[r2SCAN+D3(BJ)-ATM] roquesite (copper indium sulfide), Hf_In, 1 in 8: calculated widest gap near the Fermi level = 0.605 eV, calculated gap between filled and empty levels = 0.000 eV; vs measured: undoped CuInS2 (I-42d): band gap = 1.5 eV (optical absorption and thermoreflectance)
[HSE06] K₃WO₃F₃ [R3, rhombohedral], Ba_K (site 2 of 3), 1 in 12: calculated widest gap near the Fermi level = 5.398 eV, calculated gap between filled and empty levels = 0.167 eV, net spin moment of the cell = 1 μB, largest spin moment on one atom = 0.247 μB; vs measured: undoped K3WO3F3 (phase not stated): band gap = 4.3 eV (single crystal, inter-band transition energy)
[HSE06] GaAl₄As₂Sb₃ [Cm, monoclinic], Sn_Sb (next to 4 Al), 1 in 18: calculated widest gap near the Fermi level = 1.077 eV, calculated gap between filled and empty levels = 0.000 eV
[PBEsol] chalcopyrite magnesium germanium phosphide, Ta_Mg, 25% Ta: calculated widest gap near the Fermi level = 0.326 eV, calculated gap between filled and empty levels = 0.000 eV; vs measured: undoped MgGeP2 (sphalerite, F-43m): band gap = 2.0 eV
[HISS] La₆IrO₁₂ [R-3, rhombohedral] (remark: doubtful): calculated widest gap near the Fermi level = 2.836 eV
[r2SCAN0] MgHOF [Pnma], Se substituting for O, 1 in 8: calculated widest gap near the Fermi level = 5.578 eV, calculated gap between filled and empty levels = 5.578 eV
[HSE06] CdZn₆Se₇ [R3m, rhombohedral], Cd_Zn (q = 0) (site 3 of 6), 42-atom cell: calculated widest gap near the Fermi level = 1.964 eV, calculated gap between filled and empty levels = 1.964 eV
[r2SCAN+rVV10] Hg3Zn5FeSe9 [P3], far pair (remark: doubtful: the moment doesn't fit the electron count, so bands are partly filled on this k-mesh): calculated widest gap near the Fermi level = 0.249 eV, calculated gap between filled and empty levels = 0.000 eV
[HSE06] Cu3VSe2Te2 [Cmm2], P substituting for Te, 1 in 8: calculated widest gap near the Fermi level = 1.129 eV, calculated gap between filled and empty levels = 0.000 eV
[HSE06] CdHg₂Zn₅S₈ [P3m1, trigonal], Se_S (site 5 of 8), 1 in 24: calculated widest gap near the Fermi level = 1.425 eV, calculated gap between filled and empty levels = 1.425 eV
[PBEsol] ilmenite nickel titanate, La_Ti, 1 in 8 (remark: not the ground state): calculated widest gap near the Fermi level = 0.534 eV, calculated gap between filled and empty levels = 0.000 eV
[PBEsol+D3(BJ)] Cu2BiInSe4 [I-42m], Sb substituting for Bi, 1 in 4: calculated widest gap near the Fermi level = 0.428 eV, calculated gap between filled and empty levels = 0.428 eV
[RS-DDH] KTe (dipotassium ditelluride) [P6₃/mmc, hexagonal], Sb_Te, 1 in 16 (remark: doubtful): calculated widest gap near the Fermi level = 1.277 eV, calculated gap between filled and empty levels = 1.277 eV
[PBEsol] B₅SbAs₄ [R3m, rhombohedral]: calculated widest gap near the Fermi level = 0.587 eV, calculated gap between filled and empty levels = 0.587 eV
[HSE06] LiLa₂FeO₆ [R-3, rhombohedral], Sc_La, 1 in 8 (remark: not the ground state): calculated widest gap near the Fermi level = 2.363 eV, calculated gap between filled and empty levels = 2.363 eV, net spin moment of the cell = 12 μB, largest spin moment on one atom = 2.805 μB
[MVS] orthorhombic copper germanate, Pd_Ge, 25% Pd (remark: not the ground state; doubtful: the cells may differ in a second way, such as a distortion that only some of them made, so their differences needn't come from the stated change): calculated widest gap near the Fermi level = 0.692 eV, calculated gap between filled and empty levels = 0.101 eV; vs measured: undoped CuGeO3 (Pmma): optical gap = 3.5 eV (roughly, at an unstated temperature, from the absorption edge)
[optB88-vdW] SrMoN₃ [P1, triclinic]: calculated widest gap near the Fermi level = 0.753 eV, calculated gap between filled and empty levels = 0.753 eV
[PBE0] CaGe₂O₅ [Pbam, orthorhombic], Au_Ca, 1 in 4: calculated widest gap near the Fermi level = 3.073 eV, calculated gap between filled and empty levels = 3.073 eV, net spin moment of the cell = 1 μB, largest spin moment on one atom = 0.585 μB
[HSE06] In₅GaSb₆ [P1, triclinic]: calculated widest gap near the Fermi level = 0.391 eV, calculated gap between filled and empty levels = 0.391 eV
[HSE06] R-niobium pentoxide: calculated widest gap near the Fermi level = 3.719 eV, calculated gap between filled and empty levels = 3.719 eV; vs measured: Nb2O5 (orthorhombic, Pbam): band gap = 3.5 eV
[PBEsol] ZrS₃ (zirconium trisulfide), Cl_S (3-fold site) in a sheet, 4.17% Cl (remark: doubtful): calculated widest gap near the Fermi level = 0.258 eV
[rVV10] ScSbSe₂Te [P1, triclinic], As_Te (next to 2 Sb and 1 Sc), 1 in 6: calculated widest gap near the Fermi level = 0.555 eV, calculated gap between filled and empty levels = 0.000 eV
[PBEsol+D3(BJ)] Zn₃S₂Te [R3m, rhombohedral], Mg_Zn (next to 3 S and 1 Te), 1 in 12: calculated widest gap near the Fermi level = 0.543 eV, calculated gap between filled and empty levels = 0.543 eV
[HSE06] Cd₃Zn₃S₄Te₂ [P3m1, trigonal], Hg_Zn (site 3 of 3), 1 in 12: calculated widest gap near the Fermi level = 1.050 eV, calculated gap between filled and empty levels = 1.050 eV